Simulation summary

[MS-B86bl] Cu4Pb2SeSTe4 [Cm] (remark: doubtful: it includes the strain energy of another functional's geometry): formation energy per atom = -0.10 eV per atom
[r2SCAN with HSE06 band edges] Co₂Si/β-Ga₂O₃(100) Schottky junction (remark: this method failed its lab check): n-type Schottky barrier height = 0.31 eV, p-type Schottky barrier height = 3.87 eV
[SOGGA] rhombohedral Cd₃S₃Se₂Sn₂ [R3m, no. 160]: effective mass of electrons = 0.63 m₀
[r2SCAN+rVV10] orthorhombic CsGdPo₃Zn [Cmcm, no. 63]: cell volume per atom = 38.1 Å³ per atom
[r2SCAN+U+rVV10 shifted to the HSE06 gap] monoclinic Br₃CrFr [C2/m, no. 12]: theoretical optical absorption onset relative to E_g = 0.27 eV, direct absorption onset at α = 10 μm⁻¹ = 4.78 eV, linear absorption coefficient (direct transitions, 589 nm) = 0.00 per μm, ideal solar cell efficiency for a 0.5 μm thick absorber with direct absorption only = 4.4 %
[r2SCAN+U] orthorhombic CoO₈V₃ [Iba2, no. 45]: volumetric mass density = 3.81 g/cm3, energy above the convex hull of competing phases = -6 meV/atom
[r2SCAN] YMg4S5 [I4/mmm]: electronic density of states at the Fermi level N(E_F) = 0.15 per eV per atom
[r2SCAN+U] PbFeZr(PO4)3 [R3c]: number of electrons in occupied 4d states per Zr atom = 1.7, occupied Zr 4d band center relative to the valence band maximum = -4.14 eV, number of electrons in occupied 3p states per P atom = 1.0, occupied P 3p band center relative to the valence band maximum = -5.09 eV, number of electrons in occupied 2p states per O atom = 5.0, occupied O 2p band center relative to the valence band maximum = -2.85 eV
[r2SCAN] Ba4Ir3TaO12 [R-3m], (01-12) surface, ending in Ba over O: surface energy γ = 1.09 J m⁻²
[PET-OMAD-S (machine-learned potential)] rhombohedral Au₃BiInSn [R3, no. 146], +3.6% [11-20]/[1-100] shear strain: softest optical mode frequency at q = 0 (negative if unstable) = 27.89 cm⁻¹
[r2SCAN shifted to the HSE06 gap] orthorhombic Ca₂CuO₃ [Immm, no. 71]: n_a(589 nm) = 1.88, b-axis refractive index at 589 nm = 2.69, refractive index for 589 nm light polarised parallel to the c-axis = 2.03
[r2SCAN+U] tetragonal Fe₂GeNa₂O₆ [P4₃, no. 78]: largest local moment = 3.70 μ_B, magnetic polarization J = 0.00 T, energy by which FM order is favored over the best competing order = -183.6 meV per magnetic atom
[MACE-MPA-0 (machine-learned potential)] Ca3Al2O6 [I4/mmm]: incompressibility = 139 GPa
[r2SCAN] Ga5Ge3 [P-43m]: formation energy per atom = 0.18 eV per atom
[Eliashberg theory (on r2SCAN's linear response, with PBEsol's spin-orbit correction)] tetragonal BaPPtSi₂ [I4mm, no. 107], spin-orbit: if heavy: r2SCAN-based isotropic Migdal–Eliashberg critical temperature corrected for spin-orbit interaction where applicable = 1.2 K, T_c (anisotropic Eliashberg, r2SCAN, any SOC correction included) = 1.3 K, electron-phonon mass enhancement parameter λ at the r2SCAN level, after any spin-orbit coupling correction = 0.49, ω_log (r2SCAN, with any SOC correction) = 18.7 meV, γ (r2SCAN, with SOC correction if any) = 3.94 mJ/(mol K²), intrinsic London penetration depth from r²SCAN, with any correction for spin-orbit coupling = 53 nm
[r2SCAN+rVV10] monoclinic C₁₄H₉CuNO₅(1 0 -1) surface [P2₁, no. 4], outermost layer CuO₂H₂, subsurface C₂H, from the bulk band edges: conduction band minimum below the vacuum level = 4.04 eV
[r2SCAN] La2CuScS5 [Pnma]: principal component of the electric field gradient at the copper site = -2.16 ×10²¹ V/m², EFG asymmetry parameter η at the Cu site = 0.95, Cu NQCC (absolute value) = 11.5 MHz, highest Cu NQR frequency = 6.57 MHz, principal component of the electric field gradient at the scandium site = 1.21 ×10²¹ V/m², EFG asymmetry parameter η at the Sc site = 0.53
[r2SCAN+rVV10 with HSE06 band edges] SiC(110) [F-43m]/monoclinic InTaO₄(110) heterointerface: valence-band edge of SiC above that of InTaO₄ = 2.51 eV, conduction-band edge of SiC above that of InTaO₄ = -0.62 eV
[r2SCAN] trigonal MgO₆SiTe [P-31c, no. 163], at 300 kelvin: median velocity of phonons carrying heat along the worst-conducting direction = 2.6 km/s, median phonon lifetime (heat-carrying modes, minimum-κ direction) = 18 ps
[r2SCAN+U+rVV10] MgV2F12 [P21]: sliding energy barrier = 1.02 meV Å⁻²
[HSE06] monoclinic InNaO₆Si₂ [C2/c, no. 15]: cell volume per atom = 11.7 Å³ per atom; vs lab value: volume 11.59 Å³/atom (diffraction)
[r2SCAN] orthorhombic Ni₂Sc₃Si₃ [Cmcm, no. 63]: shear modulus G = 82 GPa, Young's modulus of elasticity = 203 GPa
[r2SCAN+rVV10] monoclinic CuAl(10-1)/monoclinic HfSe₃(001) stack: minimum interfacial distance = 2.37 Å, interface dipole potential = -0.51 eV
[PBEsol] orthorhombic ordered Ga₀.₂₅In₀.₇₅As [Pmn2₁, no. 31]: softest optical mode frequency at q = 0 (negative if unstable) = 39.48 cm⁻¹